Y4PdAl12 in Im-3m by r2SCAN => yttrium electric field gradient (V_zz) 4.25 ×10²¹ V/m², asymmetry parameter η of the Y EFG tensor 0.00, palladium electric field gradient (V_zz) 0.00 ×10²¹ V/m²
monoclinic LaMoBO₆ in P2₁, No. 4 by r2SCAN => electron effective mass for density of states calculations 7.2 m_0, N_C (300 K) 4.9e+20 cm^-3, energy separation to the next conduction band 0.00 eV, effective hole mass 4.7 m_0, DOS effective mass m*_DOS (holes) 6.8 m_0, hole effective density of states (Nv) at 300 K 4.5e+20 cm^-3
monoclinic KMnF₄·H₂O in C2/c, No. 15 by r2SCAN+U => volume 12 Å3/atom; vs experimental value: volume 12.18 Å³/atom (diffraction)
tetragonal Rb₂NaZrOF₅ in I4mm, No. 107 by HSE06 (remark: doubtful: two programs disagree under PBEsol) => unit-cell parameter c 8.849 angstrom
ZrTe₁.₅S₁.₅ in P2₁/m, No. 11, random-alloy phase by HSE06 => band gap to the lowest conduction band at (0, 0, 0.5) on the Brillouin zone boundary 0.80 eV, energy gap E_g from the VBM to the CB valley at k ≈ (0.11, 0, −0.3) 0.88 eV, energy gap E_g from the VBM to the CB valley at k ≈ (0.22, 0, −0.02) 1.08 eV
rhombohedral Al6Ge5 in R-3c, bismuth incorporated on the aluminum sublattice, 1 of 24 replaced by r2SCAN+rVV10 => substitution energy 1.7 eV
cubic Sr₂ZrIrO₆ in Fm3̄m, No. 225 by HSE06 => max abs(m) in Ir atomic spheres 0.51 μ_B
hexagonal Zr₄C₂PS in P6̄m2, No. 187 by r2SCAN => absorption cross section per particle volume (C_abs/V) for a small sphere immersed in water, 400 to 700 nm 16 μm²/μm³, absorption cross section per particle volume (C_abs/V) for a small sphere immersed in water, 700 to 1350 nm 5.8 μm²/μm³
rhombohedral Ga₂O₃(0001)/tetragonal PbTiO₃(100) interface by r2SCAN+rVV10 => interfacial work of separation 1.52 J m-2, shortest interatomic distance across the interface 1.89 angstrom, dipole-induced potential shift at the interface 0.67 eV
monoclinic MgCr₃S₄ in C2/c, No. 15 by r2SCAN => max. atomic moment 3.36 μ_B, magnetisation μ_0M 0.00 T, FM stabilisation energy against the most favourable competing order -66.1 meV per magnetic atom
tetragonal Ta₂S in P4/nmm, No. 129 by r2SCAN+rVV10 => sulfur electric field gradient (V_zz) 2.09 ×10²¹ V/m², asymmetry parameter η of the S EFG tensor 0.00, absolute value of the nuclear quadrupole coupling constant of sulfur 3.51 MHz, position of the highest-frequency peak in the sulfur NQR spectrum 1.75 MHz
monoclinic CrTiVSe₄ in Cm, No. 8 by r2SCAN => chromium electric field gradient (V_zz) 0.66 ×10²¹ V/m², asymmetry parameter η of the Cr EFG tensor 0.72, absolute value of the nuclear quadrupole coupling constant of chromium 2.40 MHz, position of the highest-frequency peak in the chromium NQR spectrum 1.30 MHz, titanium electric field gradient (V_zz) -4.53 ×10²¹ V/m², asymmetry parameter η of the Ti EFG tensor 0.46
orthorhombic Ba₃NbAs₃O in Pnma, No. 62, at 600 kelvin by r2SCAN+rVV10 => upper cut-off frequency enclosing 50% of the integrated spectral thermal conductivity κ(ω) 33 cm-1, upper cut-off frequency enclosing 90% of the integrated spectral thermal conductivity κ(ω) 76 cm-1
trigonal Ba₃Fe₂BiO₉ in P3̄m1, No. 164, neutral Ba vacancy (V(Ba)) (site 1 of 2), 30-atom host supercell by r2SCAN (remark: doubtful: the cell, or its vacuum, may be too small for this result) => average nearest-neighbor outward relaxation at the defect site 0.017 angstrom
orthorhombic Y₂Rh₅Ga₄ in Fmmm, No. 69 by r2SCAN => yttrium electric field gradient (V_zz) 5.08 ×10²¹ V/m², asymmetry parameter η of the Y EFG tensor 0.86, gallium electric field gradient (V_zz) -10.1 ×10²¹ V/m², asymmetry parameter η of the Ga EFG tensor 0.67, absolute value of the nuclear quadrupole coupling constant of gallium 41.9 MHz, position of the highest-frequency peak in the gallium NQR spectrum 22.5 MHz
Ca2NiF6 in P42/mnm by r2SCAN+U shifted to the HSE06 gap => ordinary index n_o at 589 nm (E ⊥ c) 1.45, c-axis refractive index at 589 nm 1.48
orthorhombic MnSbO₄ in Cmmm, No. 65 by r2SCAN => Weiss constant θ -249 K
rhombohedral V₂WMn₂ in R3̄m, No. 166 by PBEsol => elastic constant C33 402.1 GPa, elastic constant C44 128.0 GPa, ν_H 0.310, aggregate compressional wave velocity V_P 6.268 km/s, transverse wave speed c_T in a polycrystalline solid 3.291 km/s, elastic Debye temperature θ_D 473.9 K
rhombohedral CsErSe₂ in R3̄m, No. 166 by HSEsol => ε(0) 12
monoclinic Ag₂GeF₆ in P2₁/c, No. 14 by r2SCAN => number of electrons in occupied 2p states per F atom 5.6, mean energy of the filled fluorine 2p states measured from the valence band edge -3.91 eV
MnN2O2 in P-3m1 by rev-vdW-DF2 => magnetic moment 0.6 μB per atom
tetragonal YSc₂Ni₂ in P4/mbm, No. 127 by r2SCAN => real part of the dielectric function at 633 nm -5.4, dielectric loss factor ε″ at 633 nm wavelength 20
orthorhombic Na₂CuScF₇ in Pnma, No. 62 by r2SCAN => Na phonon band center 183 cm-1, Cu phonon band center 221 cm-1, Sc phonon band center 298 cm-1, F phonon band center 278 cm-1
Mg11ZnP4N4 in P1 by r2SCAN => enthalpy of formation -0.8 eV atom⁻¹
MoBe12 in I4/mmm, (110) surface, ending in half a plane of Be over 2 Be and 2 Be by r2SCAN => tensile surface stress τ averaged over in-plane directions 2.3 N/m
ZrTaONS2 in P21 by r2SCAN => G 65 GPa, Young modulus 171 GPa
orthorhombic CaGaSb in Cmcm, No. 63 by HSE06 => calculated band-gap energy 0.0 eV
K4Mg3MnF12 in Im-3m by r2SCAN+U => band gap pressure coefficient 6.5 meV/GPa, calculated ∂E_g/∂(ln V) -0.49 eV, d ln μ/d ln V of the magnetic moment μ 0.00, bulk modulus 76.1 GPa
trigonal Hf₁₀Ge₆N in P3̄1m, No. 162, spin-paired calculation by r2SCAN => volume 19 Å3/atom
monoclinic Zr₆C₂ON₃ in C2/m, No. 12 by r2SCAN => stiffness matrix element C11 424 GPa, stiffness matrix element C12 128 GPa, stiffness matrix element C13 141 GPa, stiffness matrix element C22 436 GPa, stiffness matrix element C23 147 GPa, stiffness matrix element C33 427 GPa
FeCd2Ag in P4/mmm, +2% biaxial strain in the (001) plane by HSE12s (remark: doubtful) => min. optical phonon freq. at Γ (imag. as negative) 73.05 cm-1
tetragonal NbMnGa₂ in P4/mmm, No. 123 by r2SCAN => orbital-resolved DOS at E_F for Nb 4d (eV⁻¹ per Nb atom) 0.45, orbital-resolved DOS at E_F for Mn 3d (eV⁻¹ per Mn atom) 0.38, orbital-resolved DOS at E_F for Ga 4s (eV⁻¹ per Ga atom) 0.020, orbital-resolved DOS at E_F for Ga 4p (eV⁻¹ per Ga atom) 0.11